hybrid DFT (HSE06) gives Fe2PbBa3O9 [P-3m1] a calculated band gap of 0.00 eV.
r²SCAN+U, at 300 K with vibrations gives β-MnO2 [P42/mnm] a volume at 300 K with vibrations by r2SCAN+U of 9.33 Å³ per atom. When it is measured, the volume is 9.25 Å³/atom (diffraction).
DFT (r2SCAN) gives ScPt5 [P-62m] a permittivity at 633 nm (ε1) of -12 and a permittivity at 633 nm (ε2) of 21.
PET-OMAD-S (machine-learned potential) gives B2 RuV [Pm-3m] (-3% (111) biaxial strain) an energy relative to the unstrained cell of 30.95 meV/atom and a mean in-plane stress, positive in tension of -12.96 GPa.
DFT (r2SCAN) predicts that TaNbVMo [Imm2] has a states at Fermi level with spin-orbit coupling of 0.96 per eV per atom.
r²SCAN+rVV10 gives Y4BeI5 [C2/m] a colour CIELAB (L*) of 54, a colour CIELAB (a*) of 2, a colour CIELAB (b*) of 0.00 and a colour CIELAB (C*) of 2.
r²SCAN+U shifted to the HSE06 gap predicts that Ba3SrU2O9 [C2] has a refractive index at 589 nm (at 19° from c) of 2.00, a refractive index at 589 nm (at 18° from a) of 2.01 and a refractive index at 589 nm (along b) of 2.02.
a learned potential, on a structure that the potential relaxed and DFT didn't predicts that BeMg2N2 [R-3m] has a volume by a learned potential, on a structure that it relaxed and DFT didn't of 12.33 Å³ per atom, a formation energy by a learned potential, on a structure that it relaxed and DFT didn't of -0.943 eV per atom and an energy above rivals by a learned potential, on a structure that it relaxed and DFT didn't of 117 meV per atom.
r²SCAN+rVV10 gives ZnAgBaSb2 [I-4m2] an electrons per atom (filled shells, Sb 5s) of 1.8, a band centre from the Fermi level (filled shells, Sb 5s) of -9.34 eV, an electrons per atom (filled shells, Sb 5p) of 4.4 and a band centre from the Fermi level (filled shells, Sb 5p) of -2.61 eV.
r²SCAN+rVV10 gives Cs3Ce2PaSe6 [C2/m] a volume of 34.3 Å³ per atom.
DFT (r2SCAN) predicts that Cu5Ni5Sr2 [Pmmm] has a magnetic moment of 0.00 μB per atom.
DFT (r2SCAN) predicts that SrGe2O3S2 [P21/c] has a mean Bader charge (Sr) of 1.65 e, a mean Bader charge (Ge) of 2.15 e, a mean Bader charge (O) of -1.31 e and a mean Bader charge (S) of -1.01 e.
DFT (r2SCAN) gives Ga3Rh4Si [I4/mmm] a mean interband ε2 from 800 to 2500 nm of 17.
DFT (r2SCAN) gives ZrTiN2 [P4/mmm] a mean phonon frequency (Zr) of 216 cm-1, a mean phonon frequency (Ti) of 195 cm-1 and a mean phonon frequency (N) of 486 cm-1.
hybrid DFT (HSE06) predicts that Na5AlO4 [Pbca] has a calculated band gap of 4.17 eV.
DFT (r2SCAN) predicts that AgCu4Sr2Sb3 [P-4m2] has a mean Bader charge (Sr) of 1.41 e, a mean Bader charge (Cu) of -0.13 e, a mean Bader charge (Ag) of -0.27 e and a mean Bader charge (Sb) of -0.68 e.